[measured] RhSi (FeSi type (B20), P213, Z = 4): conventional cell volume = 102.2 Å³
[measured] Pb8Cd(BO3)6 (R-3, hexagonal axes, Z = 3): conventional cell volume = 1477 Å³
[measured] Sr6Mg23 (Th6Mn23 type, Fm-3m, 116 atoms per cell): conventional cell volume = 3315 Å³
[measured] H2Pb4CCl6O4 (P21/m, Z = 2, diffraction): conventional cell volume = 643.9 Å³
[measured] ZrNi (Cmcm, 8 atoms per cell, diffraction): conventional cell volume = 133.2 Å³
[measured] SrBiS2F (P4/nmm, 10 atoms per cell, 300 K, diffraction): conventional cell volume = 229.8 Å³
[measured] Mn3Ga (D0_22, I4/mmm, 8 atoms per cell, polycrystal, annealed at 400 C, XRD Rietveld refinement): conventional cell volume = 108.7 Å³
[measured] CsSn (I41/acd, Z = 32, 295 K, diffraction): conventional cell volume = 2912 Å³
[measured] Rb2ZrCl6 (Fm-3m, 36 atoms per cell, diffraction): conventional cell volume = 1054 Å³
[measured] Cs3FeCl5 (tetragonal, Cs3CoCl5 type, I4/mcm, Z = 4): conventional cell volume = 1254 Å³
[measured] Ba4Bi3 (I-43d, 28 atoms per cell, diffraction): conventional cell volume = 1174 Å³
[measured] H17C6NF2 (P212121, Z = 4, 293 K, diffraction): conventional cell volume = 893.4 Å³
[measured] MgGa2Se4 (defect chalcopyrite-like, tetragonal, I-4, 14 atoms per cell, single crystal, 300 K, single-crystal XRD): conventional cell volume = 348.5 Å³
[measured] Tb2O2S (hexagonal, P-3m1, Z = 1): conventional cell volume = 82.97 Å³
[measured] ZnGeAs2 (chalcopyrite, I-42d, Z = 4, 298 K): conventional cell volume = 358.7 Å³
[measured] Ba5Pb3 (tI32, I4/mcm, Z = 4): conventional cell volume = 1374 Å³
[measured] CoIN2O2 (Pnma, Z = 4, diffraction): conventional cell volume = 517 Å³
[measured] CrH9Br3N3 (P-1, 32 atoms per cell, 293 K, diffraction): conventional cell volume = 401.4 Å³
[measured] Na2TeC2 (I4/mmm, 10 atoms per cell, diffraction): conventional cell volume = 202.6 Å³
[measured] AgAlSe2 (chalcopyrite, I-42d, Z = 4, 298 K): conventional cell volume = 382.2 Å³
[measured] C14H10CdN6S2 (P-1, Z = 1, 294 K, diffraction): conventional cell volume = 398.9 Å³
[measured] ZnH4C4O4 (C2/c, Z = 4, 125 K, diffraction): conventional cell volume = 522.4 Å³
[measured] CeHg (Pm-3m, Z = 1, diffraction): conventional cell volume = 55.22 Å³
[measured] K2GaAs2 (P21/c, 40 atoms per cell, diffraction): conventional cell volume = 1257 Å³